Calculated properties

compound  symmetry  theory  remark  result  experiment
AlRh₂Ni₂NaRbSi₃  No. 99  r2SCAN+rVV10  -  volumetric mass density 4.98 g/cm3; cohesive energy (E_coh) 4.61 eV/atom; D(E_F) 0.452 per eV per atom  -
CdHf2O5  Cc  r2SCAN  -  volumetric mass density 8.69 g/cm3; formation energy with respect to competing phases 56 meV/atom; cohesive energy (E_coh) 6.61 eV/atom  -
BaMg2In2N4  I41/a  r2SCAN  -  volumetric mass density 5.67 g/cm3; formation energy with respect to competing phases 24 meV/atom; cohesive energy (E_coh) 3.85 eV/atom  -
Cd₂Ge₂As₃P  No. 5  r2SCAN  -  volumetric mass density 5.30 g/cm3; formation energy with respect to competing phases 2 meV/atom; cohesive energy (E_coh) 2.89 eV/atom  -
Rh₂MgSe₄  No. 227  r2SCAN+rVV10  -  volumetric mass density 6.12 g/cm3; formation energy with respect to competing phases 54 meV/atom; cohesive energy (E_coh) 4.21 eV/atom  -
ZrTiZn4Al10  P-1  r2SCAN  -  volumetric mass density 4.252 g/cm3; mean distance to the closest neighbouring atom 2.635 angstrom; a-axis lattice constant 5.539 angstrom; lattice parameter b 5.550 angstrom; cell length c 8.776 angstrom; average distance d_avg from Ti to the 12 nearest atoms 2.838 angstrom  -
Pa₂BaO₆  No. 62  r2SCAN  -  volumetric mass density 7.39 g/cm3; formation energy with respect to competing phases 38 meV/atom; cohesive energy (E_coh) 7.29 eV/atom  -
BaCa2LaMnFeNb2O12  Cc  r2SCAN  -  volumetric mass density 5.50 g/cm3; cohesive energy (E_coh) 6.20 eV/atom  -
LaRuSi  P4/nmm  r2SCAN  -  volumetric mass density 6.872 g/cm3; mean distance to the closest neighbouring atom 2.649 angstrom; a-axis lattice constant 4.248 angstrom; cell length c 7.179 angstrom; mean bond length between the Ru site and its 4 nearest neighbours 2.426 angstrom  a = 4.211, c = 7.078 Å (diffraction)
Be₂Zr₃ScB₆  No. 191  r2SCAN  -  volumetric mass density 5.08 g/cm3; formation energy with respect to competing phases 40 meV/atom; cohesive energy (E_coh) 6.29 eV/atom; D(E_F) 0.27 per eV per atom  -
Fe₃(PO₄)(OH)₆·3H₂O  No. 160  r2SCAN+U+rVV10  -  volumetric mass density 2.77 g/cm3; formation energy with respect to competing phases 31 meV/atom  -
amorphous ZnZrGaOx (Zn:Zr:Ga = 65:28:7)  -  r2SCAN+rVV10  a learned potential made the glass  specific mass 5.55 g/cm3  -